First-principles data

Measurements on unstrained NNbO (P21/c) find a volume of 10.65 Å³/atom (diffraction). When beta-NNbO (+0.5% biaxial strain parallel to (010)) is calculated with r2SCAN meta-GGA, the volume is 10.8 Å³ per atom.

When scheelite-type lithium samarium double molybdate (114) (I-4, No. 82) is calculated with r2SCAN meta-GGA (remark: perhaps lowered by a distortion), the surface energy is 0.62 J/m².

When the (12-32) surface of Li3AlH6 (R-3) is calculated with r²SCAN+rVV10, the surface energy is 0.58 J/m².

When AuGaTe2 (I-42d, No. 122) is calculated with r2SCAN meta-GGA, the shear modulus (Hill average) is 21.38 GPa, the Young's modulus (Hill average) is 56.67 GPa, the elastic constant C11 is 73.35 GPa, the elastic constant C12 is 45.08 GPa, the elastic constant C13 is 44.98 GPa and the elastic constant C33 is 69.82 GPa.

When CuGeNO (Pmc21, No. 26) is calculated with r²SCAN+rVV10, the density is 5.33 g/cm³, the energy above competing phases is 125 meV/atom and the cohesive energy is 4.62 eV/atom.

Measurements on Al(OH)3 (gibbsite, P21/c) find a refractive index of 1.59 (at 589 nm). Measurements on Al(OH)3 (hydrargillite (gibbsite), P21/c) find a size of the birefringence of 0.023. When δ-ATH is calculated with r²SCAN shifted to the HSE06 gap, the refractive index at long wavelengths is 1.61, the electronic permittivity is 2.59, the refractive index at 589 nm is 1.62, the birefringence at long wavelengths is 0.021, the birefringence at 589 nm is 0.022 and the Abbe number is 97.

When NaH2Cl3 (P21/m) is calculated with r²SCAN+rVV10, the electron mass within layers is 0.53 m_e, the electron density of states mass is 0.53 m_e, the effective density of conduction states at 300 K is 9.6e+18 per cm³, the distance to the next conduction band is 0.51 eV, the hole mass is 2.9 m_e and the hole mass within layers is 2.0 m_e.

We ran r²SCAN+rVV10 on AgAlSiTe4 (I-4, No. 82) (T/K = 600) and found that its cubic forces at classical thermal displacements percent of harmonic is 27, its four phonon percent of heat carrying phonons scattering is 19 and its tunnelling percent of conductivity is 7.